Calculations on CuVO$_3$ [Cmcm] with DFT (r2SCAN) yield an a of 5.318 Å, a lattice constant b of 10.08 Å, a lattice parameter c of 5.164 Å, a volumetric mass density of 3.898 g/cm3 and a mean NN distance of 1.777 Å.
Calculations on ordered LaAs$_{0.8}$Sb$_{0.2}$ [Immm] with DFT (r2SCAN) yield an a of 4.426 Å, a lattice constant b of 6.288 Å and a lattice parameter c of 22.20 Å.
With DFT (r2SCAN), we obtain for Au substituting for Pt (site 3 of 4) in MnFe$_4$Pt$_4$Ni [P4mm] (12.5% Au doping) (remark: not the ground state) an a of 2.737 Å, a lattice parameter c of 18.29 Å, a doped-site bond distance d$_{avg}$, averaged over the 12 nearest neighbours of 2.737 Å and a relative change in volume per atom of 0.755 %.
Calculations on Ta$_3$Co$_5$ [Cmmm] with DFT (PBEsol) yield an a of 6.847 Å, a lattice constant b of 7.737 Å, a lattice parameter c of 3.845 Å, a volumetric mass density of 13.65 g/cm3 and a mean NN distance of 2.507 Å.
Calculations on Ba3Au4 [R-3] with DFT (r2SCAN) yield an a of 15.03 Å and a lattice parameter c of 6.594 Å.
With DFT (r2SCAN), we obtain for SrPb$_4$Se$_5$ [Immm] an a of 4.386 Å, a lattice constant b of 6.196 Å, a lattice parameter c of 21.94 Å, a volumetric mass density of 7.304 g/cm3, a mean NN distance of 3.093 Å and an average distance between Se and its 6 nearest neighbours of 3.101 Å.
Experiment gives K2P3 (Fmmm) a = 8.551, b = 9.29, c = 14.148 Å (single crystal, 100 K, single-crystal X-ray diffraction, on the paper's own axes). Calculations on K$_2$P$_3$ [Fmmm] with hybrid DFT (HSE06) yield an a of 8.668 Å, a lattice constant b of 9.393 Å and a lattice parameter c of 14.38 Å.
Experimentally, MnB (Cmcm) has a = 3.01, b = 7.639, c = 2.942 Å (single crystal, single-crystal X-ray diffraction, on the paper's own axes). Experimentally, unstrained MnB (Pnma) has a density of 6.2 g/cm³ (288 K). With DFT (PBEsol), we obtain for MnB [Cmcm] ((010) biaxial strain, ε = +0.8%) an a of 2.936 Å, a lattice constant b of 7.497 Å, a lattice parameter c of 2.959 Å, a volumetric mass density of 6.705 g/cm3, a mean NN distance of 1.981 Å and a minimum first-shell coordination distance d$_{min}$ of Mn of 2.155 Å.
In the lab, SmCrO3 (Pnma) shows a = 5.501, b = 7.645, c = 5.368 Å (polycrystal, 295 K, powder X-ray diffraction, on the paper's own axes). Calculations on orthorhombic SmCrO$_3$ with PBE0 yield an a of 5.521 Å, a lattice constant b of 7.627 Å and a lattice parameter c of 5.338 Å.
With DFT (r2SCAN), we obtain for ordered Ga$_{0.75}$Al$_{0.25}$P [P$\bar{4}$3m] an a of 5.456 Å, a volumetric mass density of 3.680 g/cm3 and a mean NN distance of 2.362 Å.
Experimentally, Ba2NiWO6 (Fm-3m) has a = 8.06 Å (powder, diffraction). Calculations on Ba2NiWO6 [Fm-3m] with r2SCAN+rVV10 yield an a of 8.039 Å.
Calculations on NaZn$_{15}$O$_{16}$ [I$\bar{4}$3m] with DFT (r2SCAN) yield an a of 9.138 Å.
With DFT (r2SCAN), we obtain for Ta$_2$Pt [I4/mmm] an a of 2.826 Å, a lattice parameter c of 12.69 Å, a volumetric mass density of 18.26 g/cm3 and a mean NN distance of 2.826 Å.
Experimentally, CaSe (Fm-3m) has a = 5.92 Å (cF8) and a density of 3.8 g/cm³. Calculations on NaCl-type CaSe with DFT (r2SCAN) yield an a of 5.944 Å, a volumetric mass density of 3.766 g/cm3, a mean NN distance of 2.972 Å and an average distance between Ca and its 6 nearest neighbours of 2.972 Å.
Calculations on an isolated sheet of AsSeCl with DFT (PBEsol) yield an a of 3.692 Å, a lattice constant b of 6.411 Å and a thickness t measured between outermost atomic centres of 3.202 Å.
Experimentally, C6H8N2O2 (P21/c) has a = 3.997, b = 8.918, c = 8.925 Å (single crystal, 173 K, single-crystal X-ray diffraction, on the paper's own axes). With r2SCAN+D3(BJ), we obtain for C$_6$H$_8$N$_2$O$_2$ [P2$_1$/c] (P = 8 GPa) an a of 3.459 Å, a lattice constant b of 8.450 Å, a lattice parameter c of 8.310 Å, a volumetric mass density of 1.937 g/cm3, a mean NN distance of 1.157 Å and a maximum first-shell bond length around nitrogen of 1.359 Å.
Calculations on ScCoTiSi2 [C2/m] (+1% biaxial strain in the (100) plane) with DFT (r2SCAN) yield an a of 9.503 Å, a lattice constant b of 3.927 Å, a lattice parameter c of 9.279 Å, a volumetric mass density of 4.604 g/cm3, a mean NN distance of 2.423 Å and a minimum first-shell coordination distance d$_{min}$ of Co of 2.231 Å.
With r2SCAN+D3(BJ), we obtain for As3Se4 [R-3m] an a of 3.894 Å, a lattice parameter c of 36.17 Å, a volumetric mass density of 5.672 g/cm3, a mean NN distance of 2.658 Å and a mean layer spacing of 12.06 Å.
With DFT (PBEsol), we obtain for BaMn$_2$PSb [I4mm] (spin-polarized, FM) an a of 3.861 Å, a lattice parameter c of 13.72 Å, a volumetric mass density of 6.493 g/cm3 and a mean NN distance of 2.519 Å.
Calculations on Cd substituting for Ag (site 2 of 2) in MgAg$_2$AsS$_4$ [I$\bar{4}$] (substitution level 1/8) with DFT (r2SCAN) yield an a of 5.808 Å, a lattice parameter c of 11.13 Å, a doped-site bond distance d$_{avg}$, averaged over the 4 nearest neighbours of 2.526 Å and a relative change in volume per atom of 1.539 %.
Calculations on SrZnO$_2$ [R$\bar{3}$m] ((10$\bar{1}$0) biaxial strain, ε = +1%) with DFT (r2SCAN) yield an a of 3.792 Å, a lattice parameter c of 18.06 Å, a volumetric mass density of 4.057 g/cm3, a mean NN distance of 1.943 Å, a minimum first-shell coordination distance d$_{min}$ of Sr of 2.529 Å and a maximum first-shell bond length around strontium of 2.541 Å.
In the lab, As (R-3m) shows a = 3.76, c = 10.548 Å (α (metallic, rhombohedral), 299 K). With vdW-DF-cx, we obtain for gray As [R-3m] an a of 3.787 Å and a lattice parameter c of 10.237 Å.
With hybrid DFT (HSE06), we obtain for C substituting for N (5-fold site) in Ca$_2$NbN$_3$ [Cmc2$_1$] (5.56% C doping) an a of 11.35 Å, a lattice constant b of 6.700 Å, a lattice parameter c of 5.154 Å, a mean distance between the dopant and the closest atom of 2.017 Å and a relative change in volume per atom of 1.193 %.
With DFT (r2SCAN), we obtain for InGa$_6$As$_5$Sb$_2$ [Imm2] an a of 4.143 Å, a lattice constant b of 4.151 Å and a lattice parameter c of 41.04 Å.
With DFT (r2SCAN), we obtain for Zn$_3$CdHgSeTe$_4$ [Pm] (uniaxial [010] strain of +3%) an a of 7.510 Å, a lattice constant b of 4.522 Å, a lattice parameter c of 17.98 Å, a volumetric mass density of 6.021 g/cm3, a mean NN distance of 2.640 Å and a minimum first-shell coordination distance d$_{min}$ of Hg of 2.792 Å.
With DFT (PBEsol), we obtain for UCo4Sn [F-43m] an a of 6.853 Å, a volumetric mass density of 12.23 g/cm3, a mean NN distance of 2.541 Å and an average distance between Co and its 6 nearest neighbours of 2.423 Å.
With r2SCAN+D3(BJ), we obtain for Hf2NbS3Te3 [P3m1] (-1% biaxial strain in the (0001) plane) an a of 3.644 Å, a lattice parameter c of 19.23 Å, a volumetric mass density of 6.976 g/cm3, a mean NN distance of 2.658 Å, a minimum first-shell coordination distance d$_{min}$ of Nb of 2.499 Å and a maximum first-shell bond length around niobium of 2.499 Å.
With DFT (r2SCAN), we obtain for Cu$_3$AlS$_4$ [I$\bar{4}$2m] (uniaxial [001] strain of +2.25%) an a of 5.159 Å, a lattice parameter c of 10.80 Å, a volumetric mass density of 3.997 g/cm3, a mean NN distance of 2.267 Å, a minimum first-shell coordination distance d$_{min}$ of Al of 2.269 Å and a maximum first-shell bond length around aluminum of 2.269 Å.
Measurements on NiSbS (P213) find a = 5.94 Å (ullmannite) and a density of 6.65 g/cm³ (ullmannite). With DFT (r2SCAN), we obtain for NiSbS [P2$_1$3] an a of 5.929 Å, a volumetric mass density of 6.773 g/cm3, a mean NN distance of 2.432 Å and a smallest interatomic separation of 2.380 Å.
With hybrid DFT (HSE06), we obtain for Ge substituting for B in SrCu2B2O6 [I4/mcm] (1 in 8) (remark: not the ground state) an a of 9.052 Å, a lattice parameter c of 6.832 Å, a doped-site bond distance d$_{avg}$, averaged over the 3 nearest neighbours of 1.769 Å and a relative change in volume per atom of 1.736 %.
As measured, Cu2SnS3 (Cc) has a = 6.653, b = 11.537, c = 6.665 Å (single crystal, single-crystal X-ray diffraction, on the paper's own axes). With RPBE, we obtain for Cu2SnS3 [Cc] an a of 6.795 Å, a lattice constant b of 11.770 Å, a lattice parameter c of 6.824 Å and an interaxial angle β of 109.70 deg.
As measured, Ca5(BO3)3F (Cm) has a = 8.129, b = 16.051, c = 3.539 Å (diffraction structure determination, on the paper's own axes). Calculations on Ca5(BO3)3F [Cm] with rVV10 yield an a of 8.163 Å, a lattice constant b of 16.145 Å, a lattice parameter c of 3.542 Å and an interaxial angle β of 100.65 deg.